Simulation summary

Crystal	Space group	System	experiment	Functional	Remark	Result
Sc3ZrCu2	Fd-3m	-	-	r²SCAN+rVV10	-	V/N 19.2 Å³/atom
rhombohedral Sr3Sc4O9	R3	-	-	HSE	-	computed energy gap 5.09 eV
tetragonal BaSr2Cu2	P4/mbm	-	-	r²SCAN	-	ρλ along the worst axis 49.4 ×10⁻¹⁶ Ω m²
Ga2TeSe2	I41md	interstitial H	-	DD-RSH-CAM	-	ε(−/+) − E_v 1.83 eV; E_c − ε(−/+) 1.12 eV
trigonal TaW2	P-3m1	-	-	r²SCAN	-	DOS at E_F with SOC 0.40 per eV per atom; cohesive energy E_c including the spin-orbit interaction 7.66 eV/atom
tetragonal ZnAl2Te4	P-42m	-	-	GGA-PBEsol	-	frequency of the lowest Γ-point optical mode (negative values denote imaginary frequencies) 59.16 cm-1; lattice thermal conductivity at 300 K, averaged over x, y and z 5.713 W/mK; 300 K lattice thermal conductivity (LTC) transverse to the c axis 6.190 W/mK; lattice thermal conductivity parallel to c (300 K) 4.757 W/mK; orientation-averaged phonon thermal conductivity at 300 K for isotopically pure material 5.902 W/mK
Mg2VN3	Cmc21	Ni on Mg's site	-	r²SCAN with HSE06 band edges	further charges may be stable	number of unpaired electrons in the +2 charge state 2; number of unpaired electrons in the +1 charge state 3; number of unpaired electrons in the 0 charge state 2; number of unpaired electrons in the -1 charge state 1
ludlamite H8Fe3P2O12	-	-	volume = 8.92 Å³/atom (4 K, diffraction)	HSE	-	V/N 9.1 Å³/atom
monoclinic ordered MgGa0.5Al0.5	P2_1/m	-	-	r²SCAN	-	imaginary part of the interband dielectric function at 3 eV 15; imaginary part of the interband dielectric function at 5 eV 2.6
SnS2	P63/mmc	-	SnS2 (P-3m1): density = 4.5 g/cm³ (288 to 298 K)	r²SCAN+D3(BJ)	-	ρ 4.457 g cm⁻³; avg. NN distance r_NN 2.610 angstrom; a 3.572 angstrom; mean bond length between the Sn site and its 6 nearest neighbours 2.610 angstrom
Zr2Pt2GaSb	I-42d	-	-	r²SCAN	-	formation energy -1.14 eV/atom
cubic RhSbSe	P2_13	Br replacing Se, in the growth regime where the defect forms most readily	-	r²SCAN with HSE06 band edges	further charges may be stable	midgap formation energy 0.99 eV